Mn6Ga29 (P-1), (01-1) surface; r2SCAN; r2SCAN molecular adsorption energy of NH3 -0.90 eV
Mg2CdS3 (C2/m, #12), ion: Mn2+, site: Cd; a hybrid's calculation of manganese's light (HSE06 ΔSCF on r2SCAN+U's structure, scaled to measurement); emission energy Eem of Mn²⁺ 1.95 eV
Ga7AlN8 (Cm, #8); r2SCAN; harmonic mean of the directional hole effective masses 0.571 mₑ
Y4Pd3Si(001) (Pmm2, #25), top layer Y, then Pd, Pd, Y, Y and Si; r2SCAN; vacuum work function 3.0 eV
Ni2Be4Si (P63mc, #186); r2SCAN; N_3d(EF) of Ni in states/(eV·Ni atom) 0.14; N_3p(EF) of Si in states/(eV·Si atom) 0.052
Ba2CuO2Cl (R-3m, #166); r2SCAN; rms atomic displacement of barium per Cartesian direction at 298 K 0.112 angstrom; rms atomic displacement of copper per Cartesian direction at 298 K 0.120 angstrom; rms atomic displacement of oxygen per Cartesian direction at 298 K 0.122 angstrom; rms atomic displacement of chlorine per Cartesian direction at 298 K 0.136 angstrom
ScCoGa4 (Cmcm, #63); r2SCAN; ⟨ε2^inter⟩ (800–2500 nm) 40
MnFeB (Pnma, #62); r2SCAN; number of 3d electrons per manganese atom in filled states 5.7; Mn 3d-band center vs. EF (occupied states) -2.30 eV; number of 3d electrons per iron atom in filled states 6.8; Fe 3d-band center vs. EF (occupied states) -2.49 eV; number of 2p electrons per boron atom in filled states 2.8; B 2p-band center vs. EF (occupied states) -4.01 eV
Sr5Bi2OS (P4/mmm, #123), conduction electrons; r2SCAN+SOC (remark: The undoped crystal's own electrons and holes change the coefficient by 10 μV/K or more up to 10¹⁸ per cm³ at 900 K, and the second set's often at heavier doping and lower temperature too. Those values hang on the gap, and on giving electrons and holes the same relaxation time. r2SCAN usually makes a gap too narrow); Seebeck coefficient at 900 K and a carrier concentration of 1e+18 cm⁻³ -408 μV K⁻¹; Seebeck coefficient at 900 K and a carrier concentration of 1e+19 cm⁻³ -356 μV K⁻¹; Seebeck coefficient at 900 K and a carrier concentration of 1e+20 cm⁻³ -191 μV K⁻¹; Seebeck coefficient at 900 K and a carrier concentration of 1e+21 cm⁻³ -97 μV K⁻¹
C11H11BrO2S (P-1, #2); r2SCAN+rVV10; number of 2p electrons per carbon atom in filled states 2.9; occupied C 2p band centre relative to the VBM -4.15 eV; number of 1s electrons per hydrogen atom in filled states 0.7; occupied H 1s band centre relative to the VBM -5.37 eV; number of 2p electrons per oxygen atom in filled states 4.8; occupied O 2p band centre relative to the VBM -2.99 eV
SrPdGa (P63/mmc, #194); r2SCAN; real dielectric function ε1(633 nm) -10; dielectric loss factor ε″ at 633 nm wavelength 5.8
orthorhombic CuTa2O6 (Pmmm, #47); r2SCAN; incompressibility 195 GPa